Computed values

Crystal & Symmetry & Case & Theory & Remark & ΔHf [eV per atom] & lab value \\
\hline
Ti2NbAl5 & I4/mmm & - & TM & - & -0.41 & - \\
YCo4Si6 & I-42m & - & r²SCAN & - & -0.46 & - \\
β-lithium orthovanadate & - & - & r²SCAN+rVV10 & - & -2.58 & - \\
NiPt0.25Fe0.75 & P4/mmm & random solid solution & r²SCAN & - & -0.14 & - \\
Bi2Mg2O5 & Cmce & spin polarisation off & r²SCAN+U+rVV10 & - & -2.01 & - \\
Bi4GeTe7 & P-3m1 & - & revTPSS & - & -0.22 & formation enthalpy = -191 kJ/mol (quantitative DTA) \\
Hf4Co2NiPd & Pmm2 & (2,2) superlattice & PET-OMat-S (machine-learned potential) & - & -0.49 & - \\
CaLaSe2 & P4/mmm & - & PBEsol & - & -1.99 & - \\
Pt3VSe2Te6 & P3m1 & - & LDA & doubtful & -0.14 & - \\
Sr4SBr6 & P4_2/nmc & - & r²SCAN+rVV10 & - & -2.39 & - \\
LaYTi2O6 & P4/mmm & - & r²SCAN & - & -3.41 & - \\
La3Ga5SiO14 & P3 & - & HSE06 & - & -2.67 & - \\
SrCu2Ga & P6_3/mmc & - & r²SCAN & - & -0.28 & - \\
perovskite holmium cobaltite & - & - & PBE & - & -2.30 & - \\
Sc12Ni5In & Immm & - & r²SCAN & - & -0.37 & - \\
Zn4AlGa3O10 & Fmm2 & - & r²SCAN+rVV10 & - & -1.90 & - \\